Ac$_{3}$InGa$_{5}$O$_{14}$ in P321 | r²SCAN | E_above_hull 44 meV atom⁻¹ | crystal binding energy relative to isolated atoms 5.45 eV per atom | density of states at the Fermi level 0.45 per eV per atom | bare linear specific-heat coefficient γ$_{b}$ 24.6 mJ/(mol K²) | density 7.01 g cm⁻³ | E$_{form}$ (SOC) -2.543 eV per atom
Ru2VO6 in Cmmm | PBEsol+DMFT | linear specific heat coefficient γ 21.195 mJ/(mol K²)
TaTi in P$\bar{3}$m1, m/n superlattice, m = 2, n = 2 | PBEsol+DMFT | linear specific heat coefficient γ 8.192 mJ/(mol K²)
Hf3Ni3PdAs4 in Pm | r²SCAN | E_above_hull 20 meV atom⁻¹ | crystal binding energy relative to isolated atoms 5.22 eV per atom | density of states at the Fermi level 0.12 per eV per atom | bare linear specific-heat coefficient γ$_{b}$ 3.1 mJ/(mol K²) | density 10.37 g cm⁻³ | E$_{form}$ (SOC) -0.795 eV per atom
Co3Pt2 in P-3m1, +0.75% biaxial strain in the (0001) plane | PBEsol+DMFT | linear specific heat coefficient γ 92.20 mJ/(mol K²)
Ho$_{2}$Ni$_{2}$Al in Immm | r²SCAN | E_above_hull 0.0 meV atom⁻¹ | density of states at the Fermi level 0.55 per eV per atom | bare linear specific-heat coefficient γ$_{b}$ 6.50 mJ/(mol K²) | density 8.66 g cm⁻³
Ag$_{5}$Pb$_{2}$O$_{6}$ in P$\bar{3}$1m | r²SCAN | E_above_hull 0.0 meV atom⁻¹ | crystal binding energy relative to isolated atoms 3.42 eV per atom | density of states at the Fermi level 0.10 per eV per atom | bare linear specific-heat coefficient γ$_{b}$ 2.9 mJ/(mol K²) | density 8.80 g cm⁻³ | E$_{form}$ (SOC) -0.529 eV per atom [lab value: Sommerfeld coefficient = 3.42 mJ/(mol K²) (below 3.3 K, from the heat capacity, on single crystals)]
Sc4CoCu3 in P4/mmm | r²SCAN | E_above_hull 1 meV atom⁻¹ | crystal binding energy relative to isolated atoms 4.35 eV per atom | density of states at the Fermi level 0.61 per eV per atom | bare linear specific-heat coefficient γ$_{b}$ 11.44 mJ/(mol K²) | density 5.36 g cm⁻³
PbSi$_{7}$ in R3 | GGA-PBEsol | lowest zone-center optical phonon frequency (negative if imaginary) 69.16 1/cm | mean linear thermal expansivity at room temperature 2.103 ppm/K | average Grüneisen parameter at room temperature 0.247 | heat capacity C$_{p}$ at room temperature 172.72 J/(mol K) | third-law entropy at 298.15 K 216.40 J/(mol K)
NbN$_{2}$F$_{5}$ in Imm2 | r²SCAN+rVV10 | heat capacity at 50 K and constant volume 59.2 J/(mol K) | heat capacity at 100 K and constant volume 104.8 J/(mol K) | heat capacity at 200 K and constant volume 142.4 J/(mol K) | heat capacity at 298 K and constant volume 160.8 J/(mol K) | heat capacity at 600 K and constant volume 182.4 J/(mol K) | heat capacity at 1000 K and constant volume 190.4 J/(mol K)
Pt$_{3}$Te$_{8}$ in R$\bar{3}$ | r²SCAN+rVV10, harmonic | ω$_{upper}$/ω$_{lower}$ of the lowest phonon gap (r2SCAN, 1 if none) 1 | r2SCAN ZPE 19.5 meV atom⁻¹ | r2SCAN vibrational entropy at 298 K 484 J/(mol K)
matlockite (PbClF) in P4/nmm | r²SCAN | heat capacity at 50 K and constant volume 30.3 J/(mol K) | heat capacity at 100 K and constant volume 53.4 J/(mol K) | heat capacity at 200 K and constant volume 67.8 J/(mol K) | heat capacity at 298 K and constant volume 71.4 J/(mol K) | heat capacity at 600 K and constant volume 74.1 J/(mol K) | heat capacity at 1000 K and constant volume 74.4 J/(mol K)
CaMg$_{2}$Zn$_{6}$ in P6/mmm | r²SCAN | E_above_hull 102 meV atom⁻¹ | crystal binding energy relative to isolated atoms 1.72 eV per atom | density of states at the Fermi level 0.33 per eV per atom | bare linear specific-heat coefficient γ$_{b}$ 6.93 mJ/(mol K²) | density 4.90 g cm⁻³
CaCu4Zn in F-43m | r²SCAN | E_above_hull 63 meV atom⁻¹ | crystal binding energy relative to isolated atoms 3.28 eV per atom | density of states at the Fermi level 0.57 per eV per atom | bare linear specific-heat coefficient γ$_{b}$ 8.10 mJ/(mol K²) | density 6.81 g cm⁻³
CrTe$_{2}$ in P6$_{3}$/mmc | r²SCAN+rVV10 | E_above_hull 170 meV atom⁻¹ | crystal binding energy relative to isolated atoms 3.13 eV per atom | density of states at the Fermi level 0.42 per eV per atom | bare linear specific-heat coefficient γ$_{b}$ 2.97 mJ/(mol K²) | density 6.60 g cm⁻³ | E$_{form}$ (SOC) -0.211 eV per atom
Ru$_{2}$CuO$_{6}$ in P4$_{2}$/mnm | PBEsol+DMFT | linear specific heat coefficient γ 21.519 mJ/(mol K²)
La$_{2}$FeS$_{4}$ in I$\bar{4}$m2 | PET-OMat, harmonic, on a structure that the potential relaxed and DFT didn't | first phononic band gap edge ratio from a machine-learned interatomic potential (upper/lower, 1 when there is no gap) 1 | E$_{ZP}$ (ML potential) 32.5 meV atom⁻¹ | vibrational entropy at 298 K by a learned potential 230.3 J/(mol K)
V13W3 in Amm2 | r²SCAN | E_above_hull 15 meV atom⁻¹ | crystal binding energy relative to isolated atoms 5.31 eV per atom | density of states at the Fermi level 1.41 per eV per atom | bare linear specific-heat coefficient γ$_{b}$ 53.3 mJ/(mol K²) | density 9.16 g cm⁻³ | E$_{form}$ (SOC) -0.021 eV per atom
PdSn with Ni on 1 of 12 Pd sites | r²SCAN | volume change on formation from the elements -8.67 % | heat of formation (ΔH$_{form}$) -0.539 eV/atom | E$_{hull}$ (compound itself excluded from the hull) 0.010 eV/atom
NiTeSe in P3m1 | PBEsol+DMFT | linear specific heat coefficient γ 3.354 mJ/(mol K²)
Zr$_{7}$TiN$_{4}$ in Imm2 | PBEsol+DMFT | linear specific heat coefficient γ 11.27 mJ/(mol K²)
K$_{2}$PtAs$_{2}$ in Cmcm | r²SCAN+rVV10 | lattice vibrational entropy at 50 K 39.5 J/(mol K) | lattice vibrational entropy at 100 K 93.5 J/(mol K) | lattice vibrational entropy at 200 K 167.5 J/(mol K) | lattice vibrational entropy at 298 K 215.0 J/(mol K) | lattice vibrational entropy at 600 K 300.5 J/(mol K) | lattice vibrational entropy at 1000 K 363.5 J/(mol K)
LaAu$_{2}$In$_{2}$ in P4/nmm | r²SCAN | E_above_hull 20 meV atom⁻¹ | crystal binding energy relative to isolated atoms 3.79 eV per atom | density of states at the Fermi level 0.55 per eV per atom | bare linear specific-heat coefficient γ$_{b}$ 6.50 mJ/(mol K²) | density 10.45 g cm⁻³ | E$_{form}$ (SOC) -0.697 eV per atom
K$_{2}$Pt(NO$_{2}$)$_{4}$Br$_{2}$ in P2$_{1}$/c | r²SCAN | heat capacity at 50 K and constant volume 105 J/(mol K) | heat capacity at 100 K and constant volume 194 J/(mol K) | heat capacity at 200 K and constant volume 269 J/(mol K) | heat capacity at 298 K and constant volume 304 J/(mol K) | heat capacity at 600 K and constant volume 366 J/(mol K) | heat capacity at 1000 K and constant volume 398 J/(mol K)
Ti2Ta3Rh in C2/m | r²SCAN | E_above_hull 91 meV atom⁻¹ | crystal binding energy relative to isolated atoms 6.69 eV per atom | density of states at the Fermi level 0.94 per eV per atom | bare linear specific-heat coefficient γ$_{b}$ 13.32 mJ/(mol K²) | density 12.28 g cm⁻³ | E$_{form}$ (SOC) -0.252 eV per atom
CrNiPt$_{2}$ in Pmmm | r²SCAN | E_above_hull 22 meV atom⁻¹ | crystal binding energy relative to isolated atoms 5.17 eV per atom | density of states at the Fermi level 0.83 per eV per atom | bare linear specific-heat coefficient γ$_{b}$ 7.84 mJ/(mol K²) | density 15.22 g cm⁻³ | E$_{form}$ (SOC) -0.285 eV per atom
TiAuIn$_{2}$ in P4/mmm | PBEsol+DMFT | linear specific heat coefficient γ 6.404 mJ/(mol K²)
LiNb2O5 in Cmcm | r²SCAN | E_above_hull 50 meV atom⁻¹ | crystal binding energy relative to isolated atoms 6.33 eV per atom | density of states at the Fermi level 0.14 per eV per atom | bare linear specific-heat coefficient γ$_{b}$ 2.64 mJ/(mol K²) | density 4.52 g cm⁻³
ScRhAl in Imma | r²SCAN | E_above_hull 72 meV atom⁻¹ | crystal binding energy relative to isolated atoms 5.28 eV per atom | density of states at the Fermi level 0.63 per eV per atom | bare linear specific-heat coefficient γ$_{b}$ 4.44 mJ/(mol K²) | density 5.86 g cm⁻³
Ga$_{2}$SiS$_{2}$ in P$\bar{3}$m1 | r²SCAN+D4, quasi-harmonic to first order, at constant pressure, with the electrons' part, if any | C$_{P}$ (r²SCAN, T = 300 K) 109.5 J/(mol K)
HfZn3 in Pm-3m | r²SCAN | E_above_hull 26 meV atom⁻¹ | crystal binding energy relative to isolated atoms 2.91 eV per atom | density of states at the Fermi level 0.57 per eV per atom | bare linear specific-heat coefficient γ$_{b}$ 5.36 mJ/(mol K²) | density 9.74 g cm⁻³ | E$_{form}$ (SOC) -0.215 eV per atom
Ta$_{2}$V$_{3}$Cu in R$\bar{3}$m | PBEsol+DMFT | linear specific heat coefficient γ 18.630 mJ/(mol K²)